Computed values

1. HfMg4Ge3O12 (P-1, #2): DFT (r2SCAN) (remark: without LO-TO splitting) highest Γ-point phonon frequency 810 1/cm
2. cubic Cu3TaS4 (110) grown on rhombohedral BiAlO3 (11-20): r²SCAN+rVV10 with HSE06 band edges valence-band offset (film minus the substrate) 1.61 eV
3. ordered CuIn0.4Al0.6O2 (Cmcm, #63): hybrid DFT (HSE06) computed E_g 2.6 eV
4. CdCaPH(11-20) surface (P63mc, #186), 8.4 Å film: DFT (r2SCAN) E_vac − E_VBM 4.5 eV
5. LuY3O6 (C2): hybrid DFT (HSE06) computed direct gap E_g^dir 5.62 eV, computed band gap including spin-orbit coupling 5.57 eV, computed minimum vertical band gap in the presence of SOC 5.60 eV
6. NbW6Mo (P4/mmm): DFT (r2SCAN) L* value 80, CIE 1976 a* coordinate 1, b* coordinate in CIELAB colour space 3, metric chroma C*_ab 3
7. InRu2Sc (Fm-3m, #225): DFT (r2SCAN) site-resolved magnetic moment (Ru) 0.19 Bohr magnetons
8. Rb3RuCl7 (P4/mbm), 99Ru Mössbauer spectrum: r²SCAN+rVV10 δ_IS (Ru, rel. to Ru metal) -0.37 mm/s, ruthenium nuclear quadrupole coupling e²Qq 1.73 mm/s, V_zz(Ru) 22.3 ×10²¹ V/m², asymmetry parameter η of the Ru EFG tensor 0.04
9. AlBiTeO6 (P-31c, #163), conduction-band electrons: r²SCAN with spin–orbit coupling Seebeck coefficient at 900 K and a carrier concentration of 1e+18 cm⁻³ -607 μV/K, Seebeck coefficient at 900 K and a carrier concentration of 1e+19 cm⁻³ -411 μV/K, Seebeck coefficient at 900 K and a carrier concentration of 1e+20 cm⁻³ -233 μV/K, Seebeck coefficient at 900 K and a carrier concentration of 1e+21 cm⁻³ -105 μV/K
10. CuRuNb2 (Cmmm, #65): DFT (r2SCAN) formation energy -0.1 eV atom⁻¹
11. triple perovskite Ir2Ba3NaO9 (P63/mmc, #194): DFT (r2SCAN) energy cost of O2 loss 3.11 eV per molecule, first-stage gravimetric O2 release capacity 3.2 %
12. ZnGaInO4 (P2/m, #10), N on the O site complexed with the O vacancy, an ordered alloy: DFT (r2SCAN) metastable (3+/2+) defect level above the top of the valence band -0.82 eV, metastable (+/0) defect level above the top of the valence band 1.95 eV, metastable (0/-) defect level above the top of the valence band 1.83 eV
13. NiTmSb (F-43m, #216): DFT (r2SCAN) NLO coefficient d_powder 171 pm/V, largest nonlinear optical coefficient d with fundamental and second harmonic polarised in the same direction 233 pm/V, refraction index 4.064, Miller coefficient 0.046 pm/V
14. GaNiO3 (R3, #146): r²SCAN+U largest atomic magnetic moment 1.59 Bohr magnetons, energy by which FM order is favored over the best competing order 7 meV per magnetic atom
15. Zn3Nb3N (Fd-3m, #227): DFT (r2SCAN) smallest principal plasma frequency 2.16 eV, ħω_p (largest principal component) 2.16 eV, plasma frequency along the a axis 2.16 eV, ω_p,b 2.16 eV, Drude plasma frequency for E ∥ c 2.16 eV, Fermi velocity (RMS average) 1.95 10⁵ m/s
16. CsCl-type OsTi: DFT (r2SCAN) mean atomic volume 15 Å³ per atom; vs observed: volume 14.47 Å³/atom (diffraction)
17. Zr2ON2 (C2/m): QSGW with the vertex E_g (QSGW with vertex corrections) 3.30 eV, minimum direct band gap from QSGW with vertex corrections 3.57 eV
18. GaLaSi (P63/mmc, #194): DFT (r2SCAN) V_zz(Ga) -1.94 ×10²¹ V/m², asymmetry parameter η of the Ga EFG tensor 0.00, absolute value of eQV_zz/h at the gallium nucleus 8.02 MHz, highest Ga NQR frequency 4.01 MHz, V_zz(Si) -2.38 ×10²¹ V/m², asymmetry parameter η of the Si EFG tensor 0.00
19. GaNiZr (P-62m, #189): DFT (r2SCAN) absolute value of eQV_zz/h at the gallium nucleus 11.4 MHz, highest Ga NQR frequency 6.20 MHz
20. Cu2Ni2Sr3Sb4 (P-3m1, #164): r²SCAN+rVV10 unscreened Drude ħω_p 3.02 eV, unscreened plasma energy (minimum over polarisation directions) 0.35 eV, lowest-energy plasmon 12.96 eV, solar absorptance α_s (opaque) 59 %, light transmittance τ_v of a 10 nm layer 39 %, hyperbolic bandwidth 0.44 eV
21. Te2SO7 (Pmn21), interstitial O, in the growth that favours it most: r²SCAN+rVV10 with HSE06 band edges (remark: The perfect crystal gains by a distortion that a defect or a carrier set off in another calculation, so it is probably unstable at 0 K, and these numbers are for the undistorted form) formation energy at the VBM for charge state +1 1.68 eV, formation energy at the VBM for charge state 0 2.77 eV, formation energy at the VBM for charge state -2 6.11 eV
22. Pb4ZnCuO6 (C2/m), on the lattice of Ba4ZnCuO6: DFT (PBEsol) (remark: without LO-TO splitting) highest Γ-point phonon frequency 626 1/cm
23. Ga5Ag2 (C2/m, #12): DFT (r2SCAN) ρλ along the worst axis 10.2 ×10⁻¹⁶ Ω m²
24. SnIr5Sc2Si2 (P4/mbm, #127): DFT (r2SCAN) modulus of elasticity in shear 111 GPa, Young's modulus of elasticity 284 GPa, Poisson coefficient 0.28, density 12.9 g/cm^3, bulk modulus under hydrostatic loading 215 GPa, A^U 0.05
25. PtLaCa2Sr (P4/mmm, #123), neutral La vacancy, La-rich: DFT (r2SCAN) ΔE_f without atomic relaxation 2.37 eV
26. double perovskite TiNiLa2O6: r²SCAN+U (remark: without LO-TO splitting) highest Γ-point phonon frequency 748 1/cm
27. HfLaSiOxNy glass (Hf:La:Si = 70:23:7, O:N = 57:43): r²SCAN+rVV10 (remark: a learned potential made the glass) density 8.54 g/cm^3
28. Ta3ZrLaO11 (C2, #5): r²SCAN shifted to the HSE06 gap zero-frequency electronic refractive index 2.08, high-frequency dielectric constant 4.33, refractive index at 589 nm 2.13, zero-frequency electronic birefringence Δn(0) 0.011, birefringence (λ = 589 nm) 0.012, constringence 32
29. Al3PtLa2 (P63/mmc, #194): DFT (r2SCAN) DOS(E_F) 0.63 per eV per atom
30. AgCuPd6Fe2 (Cm, #8): PBEsol+SOC magnetic moment per atom 0.7 μB/atom
31. a-ZrO2 covered by largely disordered BeW, with 2 interfacial O atoms per nm²: DFT (r2SCAN) (remark: a learned potential made the glass; this method failed its lab check) eWF 4.083 eV
32. In12PtLa4 (Im-3m, #229): DFT (r2SCAN) 11 component of the elastic stiffness tensor in Voigt notation 115 GPa, 12 component of the elastic stiffness tensor in Voigt notation 37.7 GPa, 44 component of the elastic stiffness tensor in Voigt notation 42.5 GPa